Calculated properties

According to r2SCAN, RaMn2N2 (I4/m) has a net spin moment of 0.00 μ_B/atom.
At the PET-OMat-S (machine-learned potential) level, rhombohedral AlAs4In4Sb (No. 160) shows an E_form of -0.22 eV per atom.
According to HSE06, BiMnSbO6 (P42nm) has a size of the largest magnetic moment inside any manganese atomic sphere of 3.87 Bohr magnetons.
At the rMS-RPBEl level, a neutral vacancy on the N sublattice (VN) (site 2 of 7) in monoclinic Al4Ga4N7P (No. 8) (supercell size: 32 atoms, reference: pure elements) (remark: doubtful: it includes the strain energy of another functional's geometry) shows an energy of formation of 3.43 eV.
At the r2SCAN+SOC level, hole transport in fergusonite lanthanum niobate shows a Seebeck coefficient at 600 K and a carrier concentration of 1e+18 cm⁻³ of 773 uV/K, a Seebeck coefficient at 600 K and a carrier concentration of 1e+19 cm⁻³ of 575 uV/K, a Seebeck coefficient at 600 K and a carrier concentration of 1e+20 cm⁻³ of 377 uV/K and a Seebeck coefficient at 600 K and a carrier concentration of 1e+21 cm⁻³ of 187 uV/K.
At the r2SCAN+rVV10 level, monoclinic Cl4CsKTl2 (No. 10) shows an electron effective mass at 10° from the c axis of 0.48 m_0, a me*[010] of 0.49 m_0 and a me* at 10° from the (100) plane normal of 0.66 m_0.
At the r2SCAN+rVV10 level, Nb2C (100) (Pnma) on ThP (100) (Fm-3m) shows a work per unit area to separate the interface into two free surfaces of 2.45 J m⁻², a shortest nearest-neighbour distance across the interface of 2.43 Å and a Φ(Nb2C) − Φ(ThP) of 0.72 eV.
At the evGW0 level, Ga4AsP3 (P-43m) shows a calculated band gap Eg of 2.15 eV. Experimentally, GaP0.75As0.25 (alloy, F-43m) has a band gap of 2.12 eV (300 K, indirect, single-crystal epitaxial film, optical measurement).
At the r2SCAN level, tetragonal As3Ca2GeRh4 (No. 115) shows a hyperbolic window width of 0.00 eV and an absorptive part ε2 of the interband dielectric function averaged from 800 to 2500 nm of 40.
According to the RPA on formation and cohesion (on r2SCAN's orbitals), orthorhombic C3MoTi3 (No. 63) (remark: from hcp Ti) has a formation energy from exact exchange plus RPA correlation (EXX+RPA) of -0.71 eV per atom.
At the PBEsol level, monoclinic AgCNS (pressure: 12 GPa) shows a longest center-to-vertex distance in the C coordination polyhedron of 1.169 Å and a ΔV/V0 of -22.82 %.
According to HSE06, monoclinic BrCl3Cs4I4Sn2 (No. 12) has a volume of 44.8 Å3/atom.
At the r2SCAN level, rhombohedral As3RbZn4 (No. 166) shows a volume of 22.5 Å3/atom. As measured, As3RbZn4 (P4/mmm) has a volume of 22.52 Å³/atom (200 K, diffraction).
According to r2SCAN+rVV10, K2PtCl4 (001) (P4/mmm) on ZnCO3 (10-14) (R-3c) has a work per unit area to separate the interface into two free surfaces of 0.173 J m⁻², a shortest nearest-neighbour distance across the interface of 2.77 Å and an interface dipole (ID) of -0.551 eV.
At the r2SCAN level, monoclinic Ac2CeO6Rb2 (No. 12) shows a number of 6d electrons per actinium atom in filled states of 1.1, a centroid of the occupied Ac 6d PDOS (E_VBM = 0) of -1.50 eV, a number of 5f electrons per actinium atom in filled states of 0.5, a centroid of the occupied Ac 5f PDOS (E_VBM = 0) of -0.95 eV, a number of 2p electrons per oxygen atom in filled states of 4.8 and a centroid of the occupied O 2p PDOS (E_VBM = 0) of -1.04 eV.
At the r2SCAN level, Y3Ni4Ga4 (Immm) shows a calculated band gap Eg of 0.00 eV.
At the r2SCAN+rVV10 level, monoclinic AsLa4S2Se (No. 10) shows a DOS-weighted average of E − EF over occupied As 4p states of -2.66 eV, a number of 4p electrons per selenium atom in filled states of 4.5, a DOS-weighted average of E − EF over occupied Se 4p states of -4.24 eV, a number of 3p electrons per sulfur atom in filled states of 4.5 and a DOS-weighted average of E − EF over occupied S 3p states of -4.65 eV.
At the r2SCAN level, Ho2Ti2O7 (Fd-3m) shows an E_form of -3.67 eV per atom.
At the r2SCAN level, cubic Co4GaHf (No. 216) shows an unscreened Drude plasma energy of 3.40 eV, a lowest plasmon frequency of 16.68 eV, a plasmonic FOM (−Re ε/Im ε) at 633 nm of 0.08, a solar absorptivity of the opaque material of 40 %, a fraction of daylight transmitted by a 10-nm-thick film of 18 % and an absorptive part ε2 of the interband dielectric function averaged from 800 to 2500 nm of 43.
According to r2SCAN, monoclinic Ca8RhSn2 (No. 12) has a reflectance at 450 nm of 50 %, a reflectance at 550 nm of 49 %, a reflectance at 633 nm of 49 % and a reflectance at 650 nm of 49 %.
According to r2SCAN+rVV10, the (101) facet of tetragonal Cu9In11Se20 (No. 82) has a surface energy γ of 0.43 J m⁻².
At the r2SCAN with HSE06 band edges level, a vacancy on the Sr sublattice (VSr) in monoclinic Al4O15Sc2Sr6 (No. 5) (4c site (0.16, 0.55, 0.97)) shows a (2+/0) level relative to the valence band maximum of 0.54 eV, a (2+/0) level's depth below the conduction band minimum of 5.24 eV, a (0/2-) level relative to the valence band maximum of 1.11 eV and a (0/2-) level's depth below the conduction band minimum of 4.67 eV.
According to r2SCAN, rhombohedral Cu2RhSr (No. 166) has a Sr-site Vzz of -8.26 ×10²¹ V/m², a Sr-site field-gradient asymmetry parameter of 0.00, a magnitude of CQ(Sr) of 60.9 MHz, a highest Sr NQR frequency of 10.2 MHz, a Rh-site Vzz of 0.88 ×10²¹ V/m² and a Rh-site field-gradient asymmetry parameter of 0.00.
At the r2SCAN+rVV10 level, Ge46Se54 glass (at.%) (remark: a learned potential made the glass) shows an average Ge Born effective charge Z* of 2.20 e and an average Se Born effective charge Z* of -1.87 e.
At the r2SCAN level, CaLaPd2P2 (P-3m1) shows a Ca-site Vzz of -0.82 ×10²¹ V/m², a Ca-site field-gradient asymmetry parameter of 0.00, a magnitude of CQ(Ca) of 0.812 MHz, a highest Ca NQR frequency of 0.174 MHz, a La-site Vzz of -2.27 ×10²¹ V/m² and a La-site field-gradient asymmetry parameter of 0.00.
At the r2SCAN level, tetragonal Ba2MgPt4Sb3 (No. 115) shows an ε2 at 0.5 eV excluding the intraband (Drude) term of 45, an ε2 at 0.75 eV excluding the intraband (Drude) term of 21, an ε2 at 1 eV excluding the intraband (Drude) term of 15, an ε2 at 1.25 eV excluding the intraband (Drude) term of 17, an ε2 at 1.5 eV excluding the intraband (Drude) term of 15 and an ε2 at 2 eV excluding the intraband (Drude) term of 13.
According to r2SCAN, rhombohedral Al5As2In3P6 (No. 160) has a volume of 23.0 Å3/atom.
At the r2SCAN level, rhombohedral Al2Cu3Zn2 (No. 166) shows a Zn-site Vzz of 3.03 ×10²¹ V/m², a Zn-site field-gradient asymmetry parameter of 0.00, a magnitude of CQ(Zn) of 8.95 MHz, a highest Zn NQR frequency of 2.68 MHz, an Al-site Vzz of -1.39 ×10²¹ V/m² and an Al-site field-gradient asymmetry parameter of 0.00.
According to r2SCAN, triclinic Li2O4Rb2Si (No. 2) has a mass per unit volume of 3.60 g cm⁻³, an E_hull (compound itself excluded from the hull) of -18 meV per atom and an E_coh per atom of 4.69 eV per atom.
At the r2SCAN level, tetragonal MoPd4Pt4 (No. 139) shows an absorptive part ε2 of the interband dielectric function averaged from 800 to 2500 nm of 75.
At the r2SCAN level, tetragonal Mg2NiRh (No. 123) shows a Mg-site Vzz of 0.15 ×10²¹ V/m², a Mg-site field-gradient asymmetry parameter of 0.00, a magnitude of CQ(Mg) of 0.724 MHz, a highest Mg NQR frequency of 0.217 MHz, a Ni-site Vzz of -2.27 ×10²¹ V/m² and a Ni-site field-gradient asymmetry parameter of 0.00.
According to PET-OMat-S (machine-learned potential), rhombohedral As3H4MnNS6 (No. 146) (biaxial ε∥ = +0.75%, (0001) plane) has a total energy per atom referenced to zero strain of 0.396 meV per atom and an average of the two in-plane principal stresses (tension taken as positive) of 0.432 GPa.